Simulation summary

1. Ag1 Al4 Au3 O8 [R-3m]: BLYP+D3(BJ) calculated minimum direct energy gap 0.810 eV
2. silver copper selenide [Cmcm]: r2SCAN average electron effective mass 0.32 m_0
3. α-PbO2-type zinc(II) fluoride, (110) surface plane: r2SCAN E_vac − E_VBM 8.52 eV
4. ordered Cs0.8Rb0.2Br [Immm]: r2SCAN+rVV10 main component Vzz of the EFG tensor at Rb -1.38 ×10²¹ V/m², quadrupole asymmetry parameter for rubidium 0.79, magnitude of e²qQ/h at the Rb site 4.44 MHz, max. NQR freq. (Rb) 2.44 MHz
5. In2 La3 Sr1 [Pmm2]: r2SCAN main component Vzz of the EFG tensor at Sr 1.84 ×10²¹ V/m², quadrupole asymmetry parameter for strontium 0.06, magnitude of e²qQ/h at the Sr site 13.5 MHz, max. NQR freq. (Sr) 2.26 MHz
6. CaIn2Sn2 [Cmcm]: r2SCAN In 5s orbital occupancy per atom 1.3, occupied In 5s band centre relative to EF -4.90 eV, In 5p orbital occupancy per atom 1.9, occupied In 5p band centre relative to EF -3.54 eV, Sn 5s orbital occupancy per atom 1.7, occupied Sn 5s band centre relative to EF -6.81 eV
7. In2 Pa1 Se4 Tl1 [P2/m]: HSE06 largest sphere-integrated Pa moment magnitude 0.83 Bohr magnetons
8. Cu2 In1 Sb1 [R-3m]: HSE06 (remark: doubtful: it relaxed to a cell whose proportions differ from the given one's by over 8%) calculated E_gap 0.00 eV
9. RbNbSe3 [Cmc21]: r2SCAN+rVV10 main component Vzz of the EFG tensor at Rb 1.79 ×10²¹ V/m², quadrupole asymmetry parameter for rubidium 0.25, magnitude of e²qQ/h at the Rb site 5.77 MHz, max. NQR freq. (Rb) 2.92 MHz, main component Vzz of the EFG tensor at Nb -6.94 ×10²¹ V/m², quadrupole asymmetry parameter for niobium 0.23
10. B2 Nb3 Sn2 Ti1 [P3m1]: r2SCAN average Bader volume per Ti atom 10.4 Å³, average Bader volume per Nb atom 14.6 Å³, average Bader volume per Sn atom 24.9 Å³, average Bader volume per B atom 13.1 Å³
11. Ba2 Cu1 Ga3 Zn4 [P-4m2]: r2SCAN wavelength of the reflectance dip 420 nm, reflectance R(λ_dip) 50 %
12. BiAs2S4 [P1], Ge substituting for Bi (site 1 of 2), 1 in 4: SCAN+rVV10 calculated width of the largest electronic gap close to EF 0.570 eV, calculated energy gap between occupied and unoccupied states 0.334 eV
13. Ga4C3 [R-3m], +0.8% biaxial strain in the (0001) plane: r2SCAN total energy per atom referenced to zero strain 2.007 meV/atom, mean in-plane stress (negative in compression) 3.214 GPa
14. Ba2 Np1 O6 Rb3 [C2/m]: r2SCAN E_above_hull 0.0 meV/atom, energy of cohesion 4.88 eV/atom, calculated density 5.88 g/cm³, energy of formation including the spin-orbit interaction -2.579 eV/atom
15. C2 Ru2 Sr1 [Fddd]: r2SCAN interband contribution to ε2 at 3 eV 16, interband contribution to ε2 at 5 eV 7.9
16. Na2Si3O7·H2O [P2_1/c]: r2SCAN effective electron mass at 18° to the ab-plane normal 0.53 m_0, effective mass of electrons in the plane perpendicular to that direction 0.52 m_0
17. C6H10CoN2O8 [C2/c]: r2SCAN+U+rVV10 hole effective mass along the b axis 5.5 m_0, hole mass along an axis tilted 10° from [101] 47 m_0
18. Ba1 La4 O15 Ti4 [P3c1]: HSE06 calculated Eg (direct) 4.56 eV [measured: Ba1 La4 O15 Ti4 (P-3c1): band gap = 3.85 eV (powder, diffuse reflectance onset)]
19. Co2Si [Pnma], compare: mixture: RPBE volume calculated with the RPBE functional 10.89 Å^3/atom, energy of formation E_f at the RPBE level -0.396 eV/atom, largest magnetic moment on any atom in GGA-RPBE 0.61 Bohr magnetons [measured: volume = 10.89 Å³/atom (diffraction), formation enthalpy = -27.6 kcal/mol (Co2Si type, orthorhombic)]
20. Au2 Mg1 Si2 Sr1 [P-3m1]: r2SCAN product of resistivity and electron mean free path along the least favourable axis 19.6 ×10⁻¹⁶ Ω m²
21. Cs2NaErF6 double perovskite: r2SCAN energy offset between the first and second valence bands 0.00 eV
22. S4 Y2 Zn1 [Pnma], nitrogen substitutional on sulfur (NS), Wyck. 4c, x/a = 0.41, y/b = 0.25, z/c = 0.27: r2SCAN with HSE06 band edges PL FWHM (300 K, electron capture, initial charge 0) 0.44 eV
23. Ag1 Al1 Ge1 Se4 [I-4]: r2SCANh heat of formation -0.59 eV/atom
24. β-YPS, under biaxial strain of +1.5% in the (100) plane: M05-2X calculated E_gap 9.54 eV
25. InZr5S8 [C2/m]: r2SCAN (remark: metallic, and in good metals electrons carry most of the heat) bulk/shear modulus ratio 1.89, P-wave velocity VP 4.65 km/s, S-wave velocity VS 2.59 km/s, average sound velocity 2.89 km/s, θD 306 K, κph,min 0.70 W/m-K
26. R3m GeTe(11-20) on F-43m LiZnN(110): r2SCAN+rVV10 with HSE06 band edges valence band discontinuity ΔEv (positive if higher in GeTe) 1.22 eV
27. Fm-3m Au (111) grown on Fd-3m La2Hf2O7 (110): r2SCAN+rVV10 (remark: this method failed a lab check: work of separation) work of interfacial separation 0.626 J/m^2
28. Pa-3 PdAs2(111) on R-3c Al2O3(0001): r2SCAN+rVV10 (remark: this method failed a lab check: work of separation) work of interfacial separation 0.89 J/m^2
29. NASICON-type CsHf2(PO4)3: r2SCAN averaged LO-phonon energy ELO 67 meV
30. C1 P2 Sc4 [Pbam], (010) surface plane, film thickness 15.5 Å: HSEsol D(E) averaged from about 0.2 eV below to about 0.2 eV above EF 0.591 states/eV per atom
31. Ga1 Ir1 Mg1 Ti1 [F-43m]: r2SCAN+SOC (remark: The undoped crystal's own electrons and holes change the coefficient by 10 μV/K or more up to 10¹⁸ per cm³ at 900 K, and the second set's often at heavier doping and lower temperature too. Those values hang on the gap, and on giving electrons and holes the same relaxation time. HSE06 gives these bands a gap of 1.49 eV) intrinsic thermopower at 600 K with a scattering rate proportional to the density of states 832 μV/K, intrinsic thermopower at 900 K with a scattering rate proportional to the density of states 556 μV/K
32. Pt4 Rh3 [Immm]: r2SCAN bulk modulus K 234 GPa